First-principles data

GGA-PBEsol run on cubic AgS2 [Pa-3] finished: B0 = 73 GPa
r2SCAN+rVV10 run on monoclinic Eu3Al2As4 [C2/c] finished: B0 = 54 GPa
r²SCAN run on rhombohedral La4Ga3 [R-3] finished: B0 = 42 GPa
r2SCAN+U run on VO2(M2) [C2/m] finished: B0 = 218 GPa; vs measured: VO2 (C2/m): bulk modulus 129.1 GPa (nanostructure, X-ray diffraction in a diamond anvil cell)
EAM (force field) run on orthorhombic TiNi5 [Cmmm] finished: B0 = 158 GPa
r2SCAN+U+rVV10 run on triclinic C2H9FeNO7P2 [P-1] finished: B0 = 39 GPa
r²SCAN run on MgCuAu14 [P4/mmm] finished: B0 = 147 GPa
r²SCAN run on La2Ir5Zn5 [Pmmm] finished: B0 = 157 GPa
PET-MAD-S 1.6 (machine-learned potential) run on monoclinic Mg3SnPb2As3Sb3 [Cm], on the lattice of Cd3SnPb2As3Sb3 finished: B0 = 35 GPa
r²SCAN run on rhombohedral ordered Cr2Se1.5S1.5 [R3] finished: B0 = 67 GPa
r²SCAN run on orthorhombic LaYS3 [Pnma] finished: B0 = 80 GPa
r²SCAN run on rhombohedral Pd2ZnIn4 [R-3m] finished: B0 = 74 GPa